Simulation summary

Q: What does r2SCAN, for the best-conducting or the mean polarisation give for hexagonal ThPtP (space group P-6m2, hexagonal)?
A: The photon energy for an interband contribution of 1 to the imaginary permittivity (light polarized along the best-conducting direction or polarization-averaged) is 0.93 eV and the ħω_p of the lowest plasmon (most conductive polarisation or polarisation average) is 1.05 eV.

Task: estimate the r²SCAN result for hexagonal AcBr3 (space group P63/m, hexagonal).
Answer: formation energy from the elements -2.40 eV/atom

Q: What does GGA-PBEsol give for Al3P2As (space group P3m1)?
A: The incompressibility is 82 GPa.

Task: estimate the HSE result for monoclinic RbMoO2N (space group Cm, monoclinic).
Answer: computed band gap Eg 1.94 eV

Q: What does r2SCAN+rVV10 give for orthorhombic GaTeCl (space group Pnnm, orthorhombic) (gap: own, wavelength: 589, thickness: 500)?
A: The computed energy of the absorption threshold above the fundamental gap is 0.19 eV, the computed Kane energy parameter of the lowest vertical band-to-band transition is 6.39 eV, the spread of the absorption onset energy E_onset between polarisations is 0.21 eV, the optical absorption coefficient α at 589 nm is 0.00 per μm, the photovoltaic efficiency limit for an absorber thickness of 500 nm is 7.8 % and the refractive index at 589 nm is 2.76.

Q: What does r²SCAN give for AlB2N2P (space group P3m1) (-3% biaxial strain in the (0001) plane, other dimensions held)?
A: The average nearest-neighbor distance ⟨dNN⟩ is 1.636 angstrom, the shortest Al–X distance (X in the first shell) is 1.813 angstrom and the longest Al–neighbour distance in the first coordination sphere is 1.813 angstrom.

Task: estimate the MS2 result for AlB2N3 (space group I-4m2) (-0.8% biaxial strain in the (001) plane) (remark: doubtful).
Answer: directionally averaged hole effective mass (harmonic mean) 0.775 m0

Q: What does GGA-PBEsol give for trigonal Bi3InGa2N6 (space group P3m1, trigonal)?
A: The formation energy from the elements is 0.30 eV/atom.

Task: estimate the EAM (force field) result for Cu2Al3 (space group P-3m1) (+2% biaxial strain in the (0001) plane, other dimensions held).
Answer: strain energy 18.63 meV atom⁻¹ and average in-plane normal stress (+ tensile, − compressive) 10.24 GPa

Q: What does r2SCAN, from the optical spectrum give for Rb3BrF (space group P3m1)?
A: The conduction-electron plasma energy is 2.02 eV.

Q: What does BLYP give for willemite-II Si3N4 ((111) in-plane biaxial strain of -1.5%)?
A: The computed smallest direct gap is 4.238 eV.
In experiments on unstrained Si3N4 (Fd-3m), the band gap is 5.05 eV.

Q: What does PET-OMat-S (machine-learned potential) give for tetragonal TaAlN (space group P4/nmm, tetragonal)?
A: The frequency of the lowest Γ-point optical mode (negative values denote imaginary frequencies) is 72.75 1/cm.